Simulation summary

ScMoN₂ (R-3m, no. 166); r2SCAN (remark: metallic, and in good metals electrons carry most of the heat); ratio of bulk modulus to shear modulus 1.51; longitudinal sound velocity 8.51 km/s; speed of sound (transverse waves) 5.05 km/s; mean acoustic wave velocity 5.59 km/s; TD 760 K; theoretical minimum κL 2.2 W m-1 K-1
C₈H₁₆CaO₉P₂ (C2/c, no. 15); r2SCAN+rVV10; volume 9.6 Å³ per atom
α-ZnP₂O₆ (C2/c, no. 15), lithium incorporated on the zinc sublattice (Li_Zn), defect formation energy minimized over growth conditions; r2SCAN with HSE06 band edges (remark: further charges may be stable); E_form (EF at midgap) -0.47 eV
CaCu5-type LaNi₅ (P6/mmm, no. 191), double counting: fixed, kelvin: 600; PBEsol+DMFT at 600 K with a fixed double counting; magnetic-ion share of the DMFT DOS at the gap edge where that share is smaller (0 if gapless or if a wide band sets the gap) 0.00 %
CaAg₂SnF₈ (P2/m, no. 10); r2SCAN shifted to the HSE06 gap; index of refraction at 33° to the a-axis for a wavelength of 589 nm 1.57; refractive index for 589 nm light polarised parallel to the b-axis 1.58; n (λ = 589 nm, E at 39° to c) 1.59
NbW₅Mo₄ (P4/mmm, no. 123); r2SCAN; free-carrier plasma frequency 6.50 eV; rms band velocity at the Fermi level 7.46 ×10⁵ m/s; ρ0λ product 9.50 ×10⁻¹⁶ Ω m²; minimum unscreened plasma frequency 6.06 eV; maximum plasma frequency 6.72 eV; ρ × λ (best axis) 8.96 ×10⁻¹⁶ Ω m²
cubic SnO₂ (111) (Pa-3, no. 205), terminated by 3 O over Sn₄O₂, from the bulk band edges; HSE06; conduction band minimum below the vacuum level 6.68 eV; vs experimental value: SnO2 (phase not stated): surface electron affinity = 4.3 eV (conduction band minimum relative to vacuum)
HfZrNbAu (P4mm, no. 99); r2SCAN; ρλ product along the least favorable axis 11.7 ×10⁻¹⁶ Ω m²
K₂GdCl₅ (Pnma, no. 62); r2SCAN+rVV10; distance to the convex hull 0.0 meV atom⁻¹; cohesive energy 4.14 eV per atom; ρ 3.27 g/cm3
Ca₃Al₂Ge₃O₁₂ garnet; r2SCAN; rms atomic displacement of calcium per Cartesian direction at 298 K 0.071 Å; rms atomic displacement of aluminum per Cartesian direction at 298 K 0.061 Å; rms atomic displacement of germanium per Cartesian direction at 298 K 0.055 Å; rms atomic displacement of oxygen per Cartesian direction at 298 K 0.070 Å
alpha-cristobalite GeO₂ (P4₁2₁2, no. 92); r2SCAN-L; volume 14.3 Å³ per atom; vs experimental value: GeO2 (P42/mnm): volume = 9.26 Å³/atom (diffraction)
TbNi(SO₄)(OH)₃ (P2₁2₁2₁, no. 19); r2SCAN+U; depth of the other spin channel's band edge below the valence band maximum 0.75 eV; opposite-spin conduction band edge above the CBM 0.60 eV
NbNiB (Cmcm, no. 63), V_B migration, path: the easiest; r2SCAN on a learned potential's paths; activation energy for migration 1.44 eV
AuGeAs (P3m1, no. 156); r2SCAN; electronic DOS in a window of about ±0.2 eV centered on the Fermi energy 0.419 states/eV per atom; ⟨vF⟩ 10.47 10⁵ m/s
Al₅As₂PSe₃ (Pmm2, no. 25); r2SCAN; ratio of bulk modulus to shear modulus 1.72; longitudinal sound velocity 5.22 km/s; speed of sound (transverse waves) 2.99 km/s; mean acoustic wave velocity 3.32 km/s; TD 345 K; theoretical minimum κL 0.76 W m-1 K-1
ScCo₄Sn (F-43m, no. 216); r2SCAN; mean Bader basin volume V_Bader of Sc 10.3 Å³; mean Bader basin volume V_Bader of Co 13.3 Å³; mean Bader basin volume V_Bader of Sn 19.8 Å³